Q: What does HSE give for WRb2Cl4F2 (C2/m)?
A: The calculated band gap Eg is 1.78 eV.

Task: estimate the r²SCAN result for intermetallic Y5ScRu6 (Immm).
Answer: reflectivity (450 nm) 35 %, reflectivity (550 nm) 43 %, reflectivity (633 nm) 43 % and reflectivity (650 nm) 43 %

Task: estimate the r2SCAN+rVV10 result for lead iridium bromide (PbIrBr6) (C2/m).
Answer: centroid of the occupied Br 4p PDOS (EF = 0) -2.43 eV

Q: What does r²SCAN give for intermetallic Sr3Ag2Zn4 (C2/m)?
A: The Vzz(Ag) is 9.42 ×10²¹ V/m² and the η of the EFG at Ag is 0.09.

Task: estimate the HSE06 with spin–orbit coupling result for hole transport in strontium zirconium selenide (Pnma).
Answer: absolute Seebeck coefficient S(T = 900 K) at doping level N = 1e+18 cm⁻³ 294 μV K⁻¹, absolute Seebeck coefficient S(T = 900 K) at doping level N = 1e+19 cm⁻³ 352 μV K⁻¹, absolute Seebeck coefficient S(T = 900 K) at doping level N = 1e+20 cm⁻³ 181 μV K⁻¹ and absolute Seebeck coefficient S(T = 900 K) at doping level N = 1e+21 cm⁻³ 66 μV K⁻¹

Task: estimate the GGA-PBE result for B1 rubidium fluoride (remark: without LO-TO splitting).
Answer: highest-frequency Γ mode without LO–TO splitting 132 1/cm
When it is measured, the highest zone-centre phonon is 156 cm⁻¹ (far-infrared reflection).

Q: What does r²SCAN give for Sc4PdCu2In (R-3m)?
A: The 3d-projected local density of states at the Fermi level per eV per scandium atom is 0.93, the 4d-projected local density of states at the Fermi level per eV per palladium atom is 0.13, the 3d-projected local density of states at the Fermi level per eV per copper atom is 0.13, the 5s-projected local density of states at the Fermi level per eV per indium atom is 0.020 and the 5p-projected local density of states at the Fermi level per eV per indium atom is 0.37.

Q: What does r²SCAN give for intermetallic Ca4MgZn2 (R-3m)?
A: The closest Ca–Zn contact distance is 3.13 Å and the closest Ca–Mg contact distance is 3.27 Å.

Task: estimate the HSE06 with spin–orbit coupling result for hole transport in silver metaborate (Cc).
Answer: maximum PF/τ at 300 K 9.1 ×10¹⁰ W/(m K² s), maximum PF/τ at 600 K 19 ×10¹⁰ W/(m K² s) and maximum PF/τ at 900 K 29 ×10¹⁰ W/(m K² s)

Task: estimate the r²SCAN result for a (110)-oriented B2 MgY surface (terminated by MgY over MgY).
Answer: mean of the two principal surface stresses (tension positive) 0.3 N/m

Q: What does r²SCAN give for intermetallic Y2Al2Sn (Cmmm)?
A: The real part of the dielectric function at 633 nm is -2.7 and the imaginary dielectric function ε2(633 nm) is 29.

Q: What does r²SCAN give for ZrFe2P2 (I4/mmm)?
A: The elastic stiffness C11 is 400 GPa, the elastic stiffness C12 is 110 GPa, the elastic stiffness C13 is 116 GPa, the elastic stiffness C33 is 346 GPa, the elastic stiffness C44 is 122 GPa and the elastic stiffness C66 is 159 GPa.

Task: estimate the SOGGA result for intermetallic Zn5Ag3Al4 (Cm).
Answer: volume 15.2 A^3/atom

Q: What does r²SCAN give for MgIn5Ga (P4/mmm)?
A: The reflectivity (450 nm) is 86 %, the reflectivity (550 nm) is 88 %, the reflectivity (633 nm) is 87 % and the reflectivity (650 nm) is 86 %.

Q: What does r2SCAN with HSE06 band edges give for v_Zn in zinc-blende ZnS (remark: further charges may be stable)?
A: The unpaired electron number in the q = +2 state is 0.00, the unpaired electron number in the q = -1 state is 1 and the unpaired electron number in the q = -2 state is 0.00.

Task: estimate the r2SCAN, without spin-orbit coupling, over all directions result for Ag2InBSe4 (I-4).
Answer: effective mass of electrons 0.13 m₀

Q: What does r2SCAN+rVV10 give for BeSiAsP (Cc)?
A: The volume is 17.7 A^3/atom.

Task: estimate the r²SCAN result for K2GeF6 (P-3m1) (at 300 K).
Answer: phonon frequency at which cumulative κ_lat reaches 50% of the total 60 1/cm and phonon frequency at which cumulative κ_lat reaches 90% of the total 338 1/cm

Q: What does r²SCAN give for Hf3Re2Zn (P4/mmm)?
A: The Vzz(Re) is 8.91 ×10²¹ V/m², the η of the EFG at Re is 0.00, the size of the Re NMR quadrupolar coupling CQ is 418 MHz, the highest-frequency Re NQR line is 125 MHz, the Vzz(Zn) is -1.27 ×10²¹ V/m² and the η of the EFG at Zn is 0.00.

Task: estimate the r2SCAN+rVV10 result for C6H6CuN8O4 (P21/c).
Answer: elastic stiffness C11 26.0 GPa, elastic stiffness C12 21.1 GPa, elastic stiffness C13 18.3 GPa, elastic stiffness C22 39.8 GPa, elastic stiffness C23 17.3 GPa and elastic stiffness C33 29.8 GPa

Q: What does r²SCAN give for intermetallic Sc4Ag3Sn (P4/mmm)?
A: The real part of the dielectric function at 633 nm is -0.35 and the imaginary dielectric function ε2(633 nm) is 12.

Q: What does r²SCAN give for intermetallic Ni5Ga (Cmmm)?
A: The unscreened Drude ħω_p is 4.90 eV, the minimum Drude plasma frequency over polarization directions is 4.60 eV, the lowest plasmon excitation energy is 12.65 eV, the plasmonic figure of merit −ε′/ε″ at 633 nm is 0.53, the solar absorptance of an opaque sample is 31 % and the T_lum (film thickness 10 nm) is 22 %.

Task: estimate the r2SCAN shifted to the HSE06 gap with spin–orbit coupling result for AgBi3S5 (C2/m).
Answer: long-wavelength index of refraction 3.83, electronic contribution to the dielectric constant 14.7, refractive index at 589 nm 4.49, Δn (long-wavelength limit) 0.338, birefringence Δn at 589 nm 0.991 and direct optical absorption onset E_onset at 1 μm⁻¹ 0.79 eV

Q: What does r²SCAN give for intermetallic Ti5Ir6Zn (Immm)?
A: The ε2^inter(0.5 eV) is 35, the ε2^inter(0.75 eV) is 27, the ε2^inter(1 eV) is 20, the ε2^inter(1.25 eV) is 22, the ε2^inter(1.5 eV) is 25 and the ε2^inter(2 eV) is 30.